pyrophanite (MnTiO3); HSE06; maximum magnetic moment on an individual atom: 4.17 μ_B; magnetization: 0.00 T; E(lowest non-FM order) − E(FM): -39 meV per magnetic atom [experimental value: ordered moment 4.529 μB (for Mn, 5 K, neutron powder diffraction)]
CaMnO2 (R-3m); HSE06; maximum magnetic moment on an individual atom: 4.31 μ_B; magnetization: 0.00 T; E(lowest non-FM order) − E(FM): -17 meV per magnetic atom
Mg5V3O8 (C2); r2SCAN+U; maximum magnetic moment on an individual atom: 2.20 μ_B; magnetization: 0.00 T; E(lowest non-FM order) − E(FM): -184.2 meV per magnetic atom
Mn2RuPd7Pt2 (Cmmm); r2SCAN; maximum magnetic moment on an individual atom: 4.17 μ_B; magnetization: 0.90 T; absolute spin polarisation at the Fermi level: 39 %; E(lowest non-FM order) − E(FM): 27 meV per magnetic atom